When the (100) surface of Bi2CoO3(SO4) (space group Pbcm) (ending in half a plane of O over S, half a plane of O and 2 O, from the bulk band edges) is calculated with r²SCAN+U+rVV10, the surface ionization energy is 7.50 eV.

When holes in Cu2MgSnTe4 (space group I-4) is calculated with HSE06 + spin-orbit coupling, the Seebeck coefficient at 900 K (doping 1e+18 per cm³) is 20 μV/K, the Seebeck coefficient at 900 K (doping 1e+19 per cm³) is 350 μV/K, the Seebeck coefficient at 900 K (doping 1e+20 per cm³) is 224 μV/K and the Seebeck coefficient at 900 K (doping 1e+21 per cm³) is 89 μV/K.

We ran r²SCAN+rVV10 on Ba2IrZnN (space group P4/mmm) and found that its quadrupole coupling size (Zn) is 12.7 MHz, its highest NQR line (Zn) is 3.81 MHz, its field gradient Vzz (N) is -4.29 ×10²¹ V/m², its field gradient's asymmetry (N) is 0.00, its quadrupole coupling size (N) is 2.12 MHz and its highest NQR line (N) is 1.59 MHz.

We ran BLYP on Fe3B (space group I-42m) (+3% biaxial strain in the (001) plane) and found that its density of states within about 0.4 eV of the Fermi level is 0.871 states/eV per atom, its spin polarisation near the Fermi level is -2.99 % and its largest spin moment on one atom is 1.947 μB.

We ran HSE06 on TiPtSi (space group F-43m) and found that its calculated smallest direct gap is 2.637 eV.

When CsMg4PAs2 (space group P4/mmm) (-2% biaxial strain in the (100) plane) is calculated with r²SCAN+SOC, the energy relative to the unstrained cell is 5.047 meV/atom and the mean in-plane stress, positive in tension is -1.590 GPa.

We ran r²SCAN+U on ZnNiAlO4 (space group C2/c) (T/K = 600) and found that its lattice thermal conductivity (a) is 12 W/(m K), its lattice thermal conductivity (b) is 11 W/(m K) and its lattice thermal conductivity (c) is 12 W/(m K).

When Co2N (space group P-31m) is calculated with PET-OMat-S (machine-learned potential), the volume is 9.0 Å³/atom. In experiments on Co2N (Pnnm), the volume is 9.52 Å³/atom (diffraction).

We ran r²SCAN+rVV10 on GaCrTe3 (space group Pnma) and found that its electron mass (along a) is 0.73 m_e, its electron mass (along b) is 0.91 m_e and its electron mass (along c) is 2.3 m_e.

When SrLaCuGaO5 (space group Cm) is calculated with r²SCAN+U, the electrons per atom (filled shells, La 5d) is 1.2, the band centre from the valence band top (filled shells, La 5d) is -3.28 eV, the electrons per atom (filled shells, La 4f) is 0.2, the band centre from the valence band top (filled shells, La 4f) is -2.38 eV, the electrons per atom (filled shells, Cu 3d) is 9.2 and the band centre from the valence band top (filled shells, Cu 3d) is -3.62 eV.

We ran r2SCAN on the (0001) facet of Co6Si2B (space group P-62m) (outermost layer half a plane of Co3B, subsurface Co3Si2) and found that its tensile surface stress averaged over directions is 2.4 N/m.

We ran r2SCAN on CaMoN2 (space group P63/mmc) (remark: without LO-TO splitting) and found that its highest zone-center phonon is 776 cm-1.

When the (0001) surface of Y5Ge3O (space group P63/mcm) (ending in Y3Ge3 over Y2O) is calculated with r2SCAN, the work function is 4.04 eV.

We ran r²SCAN+rVV10 on WSi2(001) (molybdenum disilicide structure) with a Cu(111) overlayer and found that its work of separation is 3.34 J/m², its work of adhesion (at most twice the metal's surface energy) is 3.34 J/m², its contact angle is 37 degrees and its spacing is 1.87 Å.

We ran r2SCAN on ZrPd6Ag (space group P4/mmm) and found that its unscreened plasma energy of free electrons is 4.67 eV, its least unscreened plasma energy over polarisations is 3.92 eV, its lowest plasmon is 8.77 eV, its sunlight absorbed by an opaque piece is 41 %, its daylight through a 10 nm film is 11 % and its width of hyperbolic range is 0.00 eV.

We ran r2SCAN on ordered Mn5Ge1.5Si1.5 (space group P-62m) and found that its plasma frequency is 3.07 eV, its rms Fermi velocity is 3.55 ×10⁵ m/s, its resistivity times mean free path is 21.6 ×10⁻¹⁶ Ω m², its lowest plasma frequency is 2.72 eV, its highest plasma frequency is 3.68 eV and its resistivity times mean free path along best axis is 15.3 ×10⁻¹⁶ Ω m².

We ran r2SCAN on Sc5ZrIr6 (space group Immm) and found that its colour CIELAB (L*) is 74, its colour CIELAB (a*) is 7, its colour CIELAB (b*) is 16 and its colour CIELAB (C*) is 18.

We ran r²SCAN+rVV10 on C10H2Ag4O8 (space group P21/c) and found that its energy above hull is 231 meV/atom, its cohesive energy is 5.39 eV/atom and its density is 4.15 g/cm³.

We ran r²SCAN+rVV10 on C8H12N2O3 (space group P21) and found that its nearest neighbours (H–O) is 0.98 Å, its nearest neighbours (H–N) is 1.02 Å, its nearest neighbours (C–H) is 1.09 Å, its nearest neighbours (C–O) is 1.24 Å and its nearest neighbours (C–N) is 1.33 Å.

When F on S's site in Cu2HgSiTeS3 (space group Cm) (site 4b at 0.35 0.28 0.21, in the growth that favours it most) is calculated with r²SCAN with HSE06 band edges (remark: further charges may be stable), the formation energy with Fermi level in mid gap is 0.69 eV.

When C32H30N6O6V2 (space group P-1) is calculated with r²SCAN+rVV10, the electrons per atom (filled shells, C 2p) is 2.7, the band centre from the valence band top (filled shells, C 2p) is -5.75 eV, the electrons per atom (filled shells, O 2p) is 4.7 and the band centre from the valence band top (filled shells, O 2p) is -3.01 eV.

When holes in ZnInAlTeSe3 (space group P1) is calculated with r²SCAN + spin-orbit coupling, the Seebeck coefficient at 300 K (doping 1e+18 per cm³) is 449 μV/K, the Seebeck coefficient at 300 K (doping 1e+19 per cm³) is 260 μV/K, the Seebeck coefficient at 300 K (doping 1e+20 per cm³) is 120 μV/K and the Seebeck coefficient at 300 K (doping 1e+21 per cm³) is 55 μV/K.

When KInBrCl (space group P4mm) is calculated with r²SCAN+rVV10, the distance to the next valence band is 2.89 eV.

When ordered Sn0.375Si0.125Ge0.5 (space group Amm2) (biaxially strained by +1% in the (100) plane) is calculated with rev-vdW-DF2, the density of states within about 0.2 eV of the Fermi level is 0.112 states/eV per atom, the energy relative to the unstrained cell is 1.758 meV/atom and the mean in-plane stress, positive in tension is 0.915 GPa.